DFT results

r2SCAN meta-GGA gives substitutional Ti on the Ta site (next to 12 Pd) in Ta3Pd7Au2 (I4/mmm) (1/6 substitution) a lattice constant a of 3.940 Å, a lattice constant c of 24.02 Å, a mean distance from the doped site to its 12 nearest neighbours of 2.789 Å and a change in volume per atom of -0.336 %.

r²SCAN+rVV10 gives CdAlSbTe (Pmn2_1) a bulk modulus of 48 GPa.

r²SCAN with HSE06 band edges gives a Si vacancy in Cd2GeSiP4 (I-4) a unpaired electrons (charge +2) of 0.00, a unpaired electrons (charge +1) of 1, a unpaired electrons (charge 0) of 0.00, a unpaired electrons (charge -1) of 1, a unpaired electrons (charge -2) of 0.00 and a unpaired electrons (charge -4) of 0.00.

r2SCAN meta-GGA predicts that SrCaIr2N2 (P-4m2) has a width of hyperbolic range of 0.57 eV and a mean interband ε2 from 800 to 2500 nm of 17.

r²SCAN shifted to the HSE06 gap predicts that Sr2(CN2)Cl2 (C2/m) has a refractive index at 589 nm (along b) of 1.68, a refractive index at 589 nm (at 26° from c) of 1.69 and a refractive index at 589 nm (at 18° from a) of 1.95.

HSE06 hybrid DFT gives the Cl interstitial in Hf–Si–N–O glass (18.2 at.% Hf, 18.2 at.% Si, 18.2 at.% N and 45.5 at.% O) (average over sites) (remark: this method missed its lab check in oxides; a learned potential made the glass; only 1 of 6 sites gave a value) a vertical level above valence band (charge +1 to 0) of 4.44 eV, a vertical level below conduction band (charge +1 to 0) of 0.18 eV, a vertical level above valence band (charge -1 to 0) of 0.21 eV and a vertical level below conduction band (charge -1 to 0) of 4.09 eV.

DD-RSH-CAM with spin-orbit coupling predicts that Pb3Hf2S7 (Cmc2_1) has a calculated excess of the least direct gap over the band gap by DD-RSH-CAM of 0.09 eV.

r2SCAN meta-GGA gives W4FeB4 (Immm) a shear modulus of 200 GPa and a Young's modulus of 497 GPa.

r²SCAN+rVV10 predicts that Cs2Bi2ZnSe5 (Pnma) has a formation energy of -0.92 eV per atom.

r2SCAN meta-GGA predicts that kyawthuite (BiSbO4) (C2/c) has a specific heat at 300 K of 0.294 J/(g K).

r2SCAN meta-GGA predicts that a (221)-oriented LaMg4Al2 surface (P4_2/mnm) has a surface energy of 0.84 J/m².

BLYP predicts that Cs3Bi2I6Cl3 (P-3m1) (remark: it relaxed far from the starting structure) has a formation energy of -1.17 eV per atom.

LDA (VWN) predicts that CsNaLa2O4 (P-6m2) has a calculated smallest direct gap of 3.120 eV.

r²SCAN+rVV10 with HSE06 band edges predicts that the Ni3S2(10-11) (R32)/BN(100) (F-43m) interface (remark: this method failed a lab check: a barrier's change between two metals on one substrate) has an electron barrier of 4.35 eV and a hole barrier of 1.44 eV.

Experiment gives BaO (NaCl type, Fm-3m) a smallest direct gap of 3.98 eV (single crystal, 2 K, direct gap at X point). TASK gives NiAs-type BaO (P63/mmc starting geometry) a calculated smallest direct gap of 3.872 eV.

r²SCAN+rVV10 gives Ta(111) (Im-3m) deposited on MoTe2(0001) (P6_3/mmc) (remark: this method failed a lab check: work of separation) a work of separation of 1.38 J/m².

r²SCAN+rVV10 gives BiScO2 (R-3m) a density of 7.51 g/cm³, a cohesive energy of 5.71 eV/atom and a states at Fermi level of 0.114 per eV per atom.

r2SCAN meta-GGA gives a (100)-oriented Hf5As4 surface (Cmce) a work function of 4.23 eV.

MACE-MPA-0 (machine-learned potential) gives TiGa3O6 (R3) a volume of 10.3 Å³ per atom.

r²SCAN with HSE06 band edges gives As on Se's site in BaB2Se6 (Cmce) (site 16g at 0.21 0.19 0.59, in the growth that favours it most) a formation energy with Fermi level in mid gap of 1.20 eV.

HSE06 hybrid DFT predicts that a random alloy of Ge0.929Zr0.071O2 (P42/mnm) has a calculated band gap of 3.75 eV.

In the lab, unstrained PbTe (Fm-3m) shows a volume of 33.61 Å³/atom (298 K, diffraction). HSE06 hybrid DFT predicts that PbTe (P63/mmc) (-2% uniaxial strain along [0001]) has a volume of 35.0 Å³ per atom.

r²SCAN+rVV10 with HSE06 band edges gives an In vacancy in Ba2BiInSe5 (Cmc2_1) (remark: further charges may be stable) an emission width at 300 K (hole capture at charge -3) of 0.31 eV.

DD-RSH-CAM predicts that substitutional Zr on the Nd site in NdMoO4Br (P-1) (2i site at (0.1, 0.36, 0.23)) (remark: further charges may be stable; 4f levels left out) has a transition level above valence band (+1/0) of 2.80 eV and a transition level below conduction band (+1/0) of 1.51 eV.

r2SCAN meta-GGA predicts that HfTiRh2 (P4/mmm) has a spin polarisation at Fermi level of 15 %.

HSE06+D3(BJ) gives C7H4NiO2S7 (C2/c) a calculated band gap of 0.89 eV.

r²SCAN+U+rVV10 gives CaMnCl6 (C2) a Curie Weiss temperature of 6.8 K.

r2SCAN meta-GGA gives Ca2NiCuP2 (P-6m2) a reflectance (450 nm) of 32 %, a reflectance (550 nm) of 35 %, a reflectance (633 nm) of 36 % and a reflectance (650 nm) of 37 %.

GFN1-xTB (tight binding) predicts that In4Al4NAs7 (R3m) has a volume of 22.5 Å³ per atom.

r²SCAN with HSE06 band edges predicts that substitutional Br on the S site in Sr2P2S6 (P2_1/c) (Wyckoff site 4e at 0.36, 0.5, 0.26, growth conditions giving the lowest defect formation energy) has a formation energy with Fermi level in mid gap of 1.54 eV.

r2SCAN meta-GGA predicts that RhPt3 (Cmmm) has a states at the Fermi level per eV per atom of its element (Rh 4d) of 1.91 and a states at the Fermi level per eV per atom of its element (Pt 5d) of 1.18.

r2SCAN meta-GGA gives Nb2NiIr5 (Amm2) a shear modulus of 164 GPa, a Young's modulus of 420 GPa, a Poisson ratio of 0.28, a density of 17.3 g/cm³, a hydrostatic bulk modulus of 317 GPa and a universal anisotropy index of 0.11.